{"formula": "Zn3InAlSe6", "sg": "R3", "xc": "r²SCAN+rVV10", "volume [Å³ per atom]": 24.3}
{"formula": "Cd2IBr3", "sg": "C2/m", "xc": "r²SCAN+rVV10", "volume [Å³ per atom]": 30.8}
{"formula": "CuSc2SeS3", "sg": "R-3m, no. 166", "xc": "DFT-r2SCAN", "volume [Å³ per atom]": 20.7}
{"formula": "Cu2TiTe3", "sg": "C2/m, no. 12", "xc": "DFT-r2SCAN", "volume [Å³ per atom]": 23.7, "measured": "volume = 23.34 Å³/atom (diffraction)"}
{"formula": "Ba2ZrTaO6", "sg": "P4/mmm, no. 123", "xc": "DFT-r2SCAN", "volume [Å³ per atom]": 14.3}
{"formula": "Rh2CuSn", "sg": "I4/mmm, no. 139", "xc": "DFT-r2SCAN", "volume [Å³ per atom]": 14.6, "measured": "Rh2CuSn (Fm-3m): volume = 14.51 Å³/atom (diffraction)"}
{"formula": "allabogdanite (Fe2P)", "sg": "Pnma", "xc": "DFT-r2SCAN", "volume [Å³ per atom]": 11.1, "measured": "Fe2P (P-62m): volume = 11.46 Å³/atom (diffraction)"}
{"formula": "RuPt3", "sg": "Pm-3m, no. 221", "xc": "DFT-r2SCAN", "volume [Å³ per atom]": 14.9}
{"formula": "Zr2AuGa2", "sg": "C2/m, no. 12", "xc": "DFT-r2SCAN", "volume [Å³ per atom]": 18.7}
{"formula": "Hf3Cu4", "sg": "I4/mmm, no. 139", "xc": "DFT-r2SCAN", "volume [Å³ per atom]": 15.9}
{"formula": "Sm2CoGa3", "sg": "Pmm2, no. 25", "xc": "r²SCAN+rVV10", "volume [Å³ per atom]": 20.4}
{"formula": "TlMn3I8", "sg": "R-3m, no. 166", "xc": "r²SCAN+U+rVV10", "volume [Å³ per atom]": 36.0}